Computed values

| Formula | Symmetry | Case | Method | Result | measured |
|---|---|---|---|---|---|
| CoRuAl2 | #123 | superlattice with a 1 + 1 repeat | DFT-LDA | cell volume per atom 12.0 Å3/atom | - |
| Cu | Fm-3m | - | EAM (force field) | longitudinal sound velocity v_l (polycrystalline) 4.735 km/s; transverse wave speed c_T in a polycrystalline solid 2.273 km/s; Θ_D (elastic) 334.1 K | longitudinal speed of sound = 4660 m/s (sheet, grade M-1, acoustic wave velocities), transverse speed of sound = 2.325 km/s (polycrystal, 295 K), Debye temperature = 345 K (calorimetric) |